First-principles data

LaSO [Cmce, #64], (110) surface, 5.4 Å thick film
functional: HSE06@PBE
theoretical bandgap: 3.2 eV
measured: bulk LaSO (Cmce): band gap 2.56 eV (powder, diffuse reflectance)

SrLaAgSi3 [Fmmm, #69]
functional: r2SCAN meta-GGA
reflectivity at 450 nm: 43 %
reflectivity at 550 nm: 45 %
reflectivity at 633 nm: 38 %
reflectivity at 650 nm: 37 %

GaNpBr4 [Imma, #74]
functional: r2SCAN+rVV10
unsigned on-site spin magnetic moment (Np, w/ SOC): 3.61 Bohr magnetons

CuInZrS3 [Cmcm, #63], mobile electrons
functional: r2SCAN+SOC
remark: The undoped crystal's own electrons and holes change the coefficient by 10 μV/K or more up to 10¹⁸ per cm³ at 600 K and up to 10¹⁹ at 900 K, and the second set's often at heavier doping and lower temperature too. Those values hang on the gap, and on giving electrons and holes the same relaxation time. r2SCAN usually makes a gap too narrow. HSE06 gives these bands a gap of 1.14 eV
Seebeck coefficient (1e+18 cm⁻³ doping, 300 K): -568 μV K⁻¹
Seebeck coefficient (1e+19 cm⁻³ doping, 300 K): -374 μV K⁻¹
Seebeck coefficient (1e+20 cm⁻³ doping, 300 K): -201 μV K⁻¹
Seebeck coefficient (1e+21 cm⁻³ doping, 300 K): -52 μV K⁻¹

KIrF6 (potassium hexafluoroiridate(V)) [R-3m, #166], (11-20) surface, 11.4 Å thick film
functional: HISS
theoretical bandgap: 2.6 eV

Mo2TaVSe8 [Pmm2, #25]
functional: PBEsol+DMFT
largest persistent d-electron local moment in the paramagnet: 0.425 Bohr magnetons
highest instantaneous on-site magnetic moment of the d electrons: 1.860 Bohr magnetons
mass enhancement factor: 1.224

Tl4Tb3YS8 [R-3m, #166]
functional: r2SCAN+rVV10 shifted to the HSE06 gap
remark: 4f levels left out
theoretical energy difference ΔE (absorption onset minus band gap): 1.15 eV
direct optical absorption onset E_onset at 10 μm⁻¹: 3.74 eV
coefficient of direct absorption for 589 nm light: 0.00 per μm
η_max of an ideal 0.5 μm thick solar cell (direct transitions only): 1.6 %

Al2O3 covered by largely disordered CrTl, with 7 interfacial O atoms per nm²
functional: r2SCAN with HSE06 band edges
remark: a learned potential made the glass; doubtful
Schottky barrier height for holes: 3.582 eV

Ba8SrB6N12 [Pm-3m, #221]
functional: r2SCAN meta-GGA
Pugh's ductility index (B/G): 2.36
longitudinal wave velocity: 4.78 km s⁻¹
transverse sound velocity: 2.49 km s⁻¹
mean sound velocity vm: 2.78 km s⁻¹
θ_Debye: 312 K
κL,min: 0.77 W m⁻¹ K⁻¹

V3O2F5 [Immm, #71]
functional: r2SCAN+U
heat of formation: -2.9 eV atom⁻¹

K3ErV2O8 [P-3m1, #164], mobile electrons
functional: r2SCAN+SOC
largest ratio of power factor to scattering time at room temperature: 9.4 ×10¹⁰ W/(m K² s)
largest ratio of power factor to scattering time at 600 K: 21 ×10¹⁰ W/(m K² s)
largest ratio of power factor to scattering time at 900 K: 27 ×10¹⁰ W/(m K² s)

U2O5 (diuranium pentoxide) [C2/c, #15]
functional: r2SCAN meta-GGA
bulk modulus: 138 GPa

BeGaSiP3 [C2, #5]
functional: r2SCAN+rVV10
total magnetic moment per atom: 0.0 μB per atom

Zr2AuIn [I4/mmm, #139]
functional: r2SCAN meta-GGA
σ_abs/V for a small spherical nanoparticle in water at λ = 400–700 nm: 17 μm²/μm³
σ_abs/V for a small spherical nanoparticle in water at λ = 700–1350 nm: 7.1 μm²/μm³

Ba3Te2O9 [P63/mmc, #194], point defect As(Te)
functional: r2SCAN with HSE06 band edges
remark: further charges may be stable
ZPL of the conduction-band-to-defect transition (initial charge state 0): 2.95 eV
structural relaxation energy after a defect of charge 0 captures an electron: 1.30 eV
average vibrational quantum for electron capture by a centre of charge 0: 50 meV
lower bound on the Huang–Rhys factor S for electron capture in charge state 0: 26.0
classical barrier for electron capture by multiphonon emission at a center of charge 0: 0.52 eV
peak emission energy Eem for electron capture at charge 0 (if radiative): 1.65 eV

TiV2TaC4 [R3m, #160]
functional: HSE06 hybrid DFT
theoretical bandgap: 0.0 eV

Ta2CuCS2 [P3m1, #156]
functional: TM
density of electronic states g(E) within roughly 0.2 eV on either side of the Fermi level: 0.227 states/eV per atom

Dy2OS2 [P21/c], Mg on Dy's site, site 4e at 0.08 0.14 0.32
functional: DD-RSH-CAM
remark: further charges may be stable; 4f levels left out
ε(0/1-) − Ev: 0.45 eV
Ec − ε(0/1-): 3.50 eV

Cs2PtCl4 (cesium tetrachloroplatinate) [P4/mmm, #123], (100) surface, outermost layer half a plane of Cs, subsurface 2 Cl, from the bulk band edges
functional: HSE06 hybrid DFT
surface electron affinity (EA): 1.5 eV

Fe2PdSn [I4/mmm, #139]
functional: r2SCAN meta-GGA
mass density: 9.32 g cm⁻³
energy relative to the most stable decomposition products: 201 meV/atom
energy of cohesion: 4.22 eV atom⁻¹
Fermi-level density of states: 0.51 per eV per atom

B-type yttrium oxide, mobile electrons
functional: HSE06+SOC
Seebeck coefficient (1e+18 cm⁻³ doping, 900 K): -668 μV K⁻¹
Seebeck coefficient (1e+19 cm⁻³ doping, 900 K): -470 μV K⁻¹
Seebeck coefficient (1e+20 cm⁻³ doping, 900 K): -277 μV K⁻¹
Seebeck coefficient (1e+21 cm⁻³ doping, 900 K): -116 μV K⁻¹

Mg2(BO3)F [Pnma], B vacancy, in the growth that favours it most
functional: r2SCAN with HSE06 band edges
midgap formation energy: 3.94 eV

K2LiBi [Cmcm, #63]
functional: B3LYP
theoretical minimum direct band gap: 1.569 eV

RhSbO4 [I41md]
functional: r2SCAN meta-GGA
Rh-site Vzz: 7.12 ×10²¹ V/m²
rhodium electric field gradient (EFG) asymmetry parameter: 0.63
Sb-site Vzz: -7.21 ×10²¹ V/m²
antimony electric field gradient (EFG) asymmetry parameter: 0.42
absolute value of eQV_zz/h at the antimony nucleus: 94.7 MHz
max. NQR freq. (Sb): 27.5 MHz

Zr2Si/4H-SiC(000-1) metal-semiconductor junction
functional: r2SCAN with HSE06 band edges
remark: this method failed its lab check
Schottky barrier height for electrons: 1.44 eV
Schottky barrier height for holes: 1.70 eV

YMg2Co [Cmcm, #63]
functional: r2SCAN meta-GGA
maximum ρλ over the transport axes: 40.7 ×10⁻¹⁶ Ω m²

CdI2-type hafnium ditelluride, [11-20] axis strained uniaxially by +0.8%
functional: DFT-LDA
density of electronic states g(E) within roughly 0.2 eV on either side of the Fermi level: 0.283 states/eV per atom
average vF: 4.186 10⁵ m/s
strain energy per atom: 0.427 meV/atom
stress along the uniaxial loading direction (positive for tension): 0.632 GPa

cubic gallium arsenide, In(Ga)–As(Ga) pair
functional: r2SCAN meta-GGA
ε(2+/1+) − Ev: 0.22 eV
ε(1+/0) − Ev: 0.61 eV

alpha-SrSiO3 [C2/c], -1.6% biaxial strain in the (100) plane
functional: DFT (PBEsol)
lowest optical-branch frequency at the BZ center (negative for an imaginary mode): 87.69 cm-1

Sr3WO6 (tristrontium tungstate) [R-3, #148], point defect F(O), 18f site at (0.03, 0.18, 0.41)
functional: HSE06 hybrid DFT
remark: further charges may be stable
ε(1+/0) − Ev: 4.02 eV
Ec − ε(1+/0): 0.71 eV

V5Ga2C3 [R-3m, #166]
functional: isotropic Eliashberg theory in r2SCAN
Tc (isotropic Migdal–Eliashberg): 0.0 K

Ta4Rh5Sb5 [I-4, #82], (110) surface, outermost layer half a plane of Sb, subsurface Rh, from the bulk band edges
functional: r2SCAN meta-GGA
surface ionization potential (IP): 4.8 eV